Calculated properties

[an estimate of Ce³⁺'s light (PBEsol ΔSCF and a learned potential's force constants, scaled to measurement)] AlCaO4Y (space group Pnma), site: Ca: est. Ce(III) 5d-to-4f transition energy in emission = 2.27 eV
[an estimate of Ce³⁺'s light (PBEsol ΔSCF and a learned potential's force constants, scaled to measurement)] La2O7Zr2 (space group Fd-3m): est. Ce(III) 5d-to-4f transition energy in emission = 3.36 eV